When monoclinic InGa2P3 [Cm, no. 8] (biaxially strained by -3.6% in the (11-20) plane ({110} in cubic notation)) is calculated with HSE06@PBE, the calculated widest gap in the density of states around EF is 1.449 eV and the calculated gap between the highest occupied and lowest unoccupied levels is 1.449 eV.

We ran r2SCAN meta-GGA on MnCo4Al [Cmmm] and found that its Fermi-level density of states is 0.47 per eV per atom.

When rhombohedral zirconium nitride iodide (ZrNI) [R-3m, no. 166] is calculated with r2SCAN+rVV10, the mean atomic volume is 21 Å³ per atom.

We ran LAK on zinc telluride (ZnTe) ((001) biaxial strain, ε = -1%) and found that its CBM effective mass is 0.12 m_e. As measured, unstrained ZnTe (cubic, F-43m) has an electron mass of 0.122 m_e.

We ran r2SCAN+D4 on trigonal AuTeCl [P-3, no. 147] and found that its theoretical density is 6.75 g/cc and its energy relative to competing phases is 43 meV per atom.

We ran r2SCAN+rVV10 on orthorhombic LuCo2SiC [Cmcm, no. 63] and found that its theoretical density is 9.01 g/cc, its energy relative to competing phases is -43 meV per atom, its cohesive energy of the solid is 6.01 eV atom⁻¹ and its Fermi-level density of states is 0.31 per eV per atom.

We ran PBE0@PBE on trigonal BeZnS2 [P3m1, no. 156] (uniaxial [0001] strain of -1%) and found that its calculated direct gap Eg,dir is 5.329 eV.

We ran DFT (PBEsol) on tetragonal SrPd2Si2 [I4/mmm, no. 139] and found that its mean atomic volume is 18 Å³ per atom.

When HfSeS2 [Pm] is calculated with r2SCAN+rVV10, the total magnetic moment per atom is 0.0 Bohr magnetons per atom.

When orthorhombic YNiSi2 [Cmcm, no. 63] (wavelength: 633, thickness: 10) is calculated with PBEsol, for the best-conducting or the mean polarisation, the energy ħω_pl of the lowest plasma resonance (highest-conductivity or mean polarisation) is 16.58 eV.

When H2N–Si–Si(CH2)–Br dimers at +2% strain is calculated with Quantum ESPRESSO (PBE, equivalent core), the N 1s core-level shift is -0.26 eV.

We ran PET-OMat-S (machine-learned potential) on rhombohedral InBPSb [R3m, no. 160] and found that its E_f is 0.1 eV atom⁻¹.

When Ti3Mo2As4 [C2/m] is calculated with r2SCAN meta-GGA, the mean atomic volume is 18 Å³ per atom.

When tetragonal Ag2SrO2 [I41/amd, no. 141] is calculated with r2SCAN meta-GGA, the total magnetic moment per atom is 0.0 Bohr magnetons per atom.

When hexagonal MnPd3 [P63/mmc, no. 194] is calculated with DFT (PBE), the highest magnetic moment on any atom is 3.93 Bohr magnetons, the saturation magnetic polarisation Js is 0.00 T, the absolute DOS spin polarization at EF is 0.0 % and the lowest energy among non-FM spin configurations, referenced to FM is -10 meV per magnetic atom. Measurements on MnPd3 (phase not stated) find an ordered moment of 4 μB (for Mn, neutron diffraction).

When tetragonal LiCeBr5 [I-4, no. 82] is calculated with r2SCAN+rVV10, the total magnetic moment per atom is 0.0 Bohr magnetons per atom.

We ran PET-OMat-S (machine-learned potential) on tetragonal W2Al3 [I4/mmm, no. 139] and found that its E_f is 0.1 eV atom⁻¹.

We ran HSE06 hybrid DFT on Na2Sn2O3 [I213] and found that its calculated smallest direct gap is 0.81 eV.

When tetragonal Tl2I3Br [I4mm, no. 107] (gap: HSE06, wavelength: 1550, thickness: 500) is calculated with r2SCAN+rVV10 with independent particles and HSE06's gap, at long wavelengths, the index of refraction n(λ → ∞) at the independent-particle level is 2.54 and the Δn(ω→0) in the IPA is 1.033.

We ran r2SCAN+D4 on monoclinic scandium oxyiodide (ScOI) [C2/m, no. 12] and found that its total magnetic moment per atom is 0.0 Bohr magnetons per atom.

We ran SevenNet-0 (machine-learned potential) on gray antimony (Sb) ((0001) biaxial strain, ε = +1%) and found that its lowest zone-centre optic mode frequency (negative when imaginary) is 92.91 1/cm.

We ran PET-OMAD-S (machine-learned potential) on ilmenite magnesium titanate (under an applied pressure of 7.5 GPa) and found that its mean atomic volume is 10 Å³ per atom. Experimentally, MgTiO3 (R-3) at ambient pressure has a volume of 10.25 Å³/atom (diffraction).

We ran r2SCAN meta-GGA on rhombohedral RbNb(PO4)2 [R-3, no. 148] and found that its E_f is -2.6 eV atom⁻¹.

When tetragonal In2AlN2Sb [I-4m2, no. 119] is calculated with r2SCAN meta-GGA, the mean atomic volume is 18 Å³ per atom.

We ran HSE06 hybrid DFT on tetragonal Li5VOF5 [P4/mmm, no. 123] and found that its mean atomic volume is 9 Å³ per atom.

We ran r2SCAN+rVV10 on trigonal KZr2TaS6 [P-31m, no. 162] and found that its mean atomic volume is 26 Å³ per atom.

When monoclinic Li3P2O2N3 [P21, no. 4] is calculated with HSE06 hybrid DFT, the calculated smallest direct gap is 7.39 eV.

We ran r2SCAN+rVV10 on monoclinic Zn(NH3)CN2 [P21/c, no. 14] and found that its total magnetic moment per atom is 0.0 Bohr magnetons per atom.

We ran r2SCAN+rVV10 on triclinic Y2AsO4(N3) [P-1, no. 2] and found that its summed width of the hyperbolic frequency windows is 571 1/cm and its ω_min of the polar optical modes is 81 1/cm.

We ran r2SCAN meta-GGA on tetragonal NaScSn [P4/nmm, no. 129] and found that its mean atomic volume is 31 Å³ per atom.

When rhombohedral TaBC2 [R-3m, no. 166] is calculated with r2SCAN meta-GGA, the calculated band gap is 0.0 eV.

We ran r2SCAN+rVV10 on CsBrF6 [R-3] (gap: own, wavelength: 589, thickness: 500) and found that its calculated absorption onset relative to the band gap is 0.00 eV, its calculated Kane parameter Ep for the transition across the lowest direct bandgap is 1.06 eV, its index of refraction at 589 nm is 1.87 and its birefringence Δn at 589 nm is 0.001.